{"compound": "RbScO2", "space_group": "R-3m", "method": "HSE06", "theoretical smallest direct gap [eV]": 5.32, "theoretical SOC-corrected band gap [eV]": 4.91}
{"compound": "Ba3SiO5 (tribarium silicate)", "space_group": "P-43m", "method": "GW (G0W0 from r2SCAN)", "theoretical smallest direct gap [eV]": 4.95, "Z factor at the valence band edge": 0.76, "quasiparticle renormalization factor Z at the CBM": 0.86, "theoretical SOC-corrected band gap [eV]": 4.93, "theoretical SOC-corrected minimum direct gap [eV]": 4.93}
{"compound": "paramelaconite (Cu4O3)", "method": "B3LYP", "theoretical smallest direct gap [eV]": 2.56, "experiment": "Cu4O3 (tetragonal paramelaconite, I41/amd): smallest direct gap = 1.65 eV (film, UV-vis transmittance and reflectance)"}
{"compound": "RbCeCuCl6", "space_group": "P-1", "method": "HSE06", "theoretical smallest direct gap [eV]": 1.32}
{"compound": "Li3Ge2Cl7", "space_group": "Cmc21", "method": "HSE06", "theoretical smallest direct gap [eV]": 4.47, "theoretical SOC-corrected band gap [eV]": 4.33}
{"compound": "NaCl-type barium sulphide", "method": "HSE06", "theoretical smallest direct gap [eV]": 3.25, "theoretical SOC-corrected band gap [eV]": 3.07, "experiment": "smallest direct gap = 3.94 eV (NaCl type, single crystal, 2 K, direct gap at X point), band gap = 3.78 eV (rock salt, indirect)"}
{"compound": "YbH2", "space_group": "P63/mmc", "method": "HSE06", "theoretical smallest direct gap [eV]": 1.58, "theoretical SOC-corrected band gap [eV]": 0.00}
{"compound": "Mg(N3)2·6H2O", "space_group": "Fmmm", "method": "HSE06", "theoretical smallest direct gap [eV]": 6.05, "theoretical SOC-corrected band gap [eV]": 6.01}
{"compound": "C22H34N2Ni2O20", "space_group": "P-1", "method": "HSE06", "theoretical smallest direct gap [eV]": 4.55}
{"compound": "AgCu2TaTe4", "space_group": "P-42m", "method": "HSE06", "theoretical smallest direct gap [eV]": 2.28}
{"compound": "SrF2 (strontium fluoride)", "space_group": "Pnma", "method": "HSE06", "theoretical smallest direct gap [eV]": 9.42, "theoretical SOC-corrected band gap [eV]": 9.40}
{"compound": "Ru3S5F2", "space_group": "R-3", "method": "r2SCAN+rVV10", "theoretical smallest direct gap [eV]": 0.45}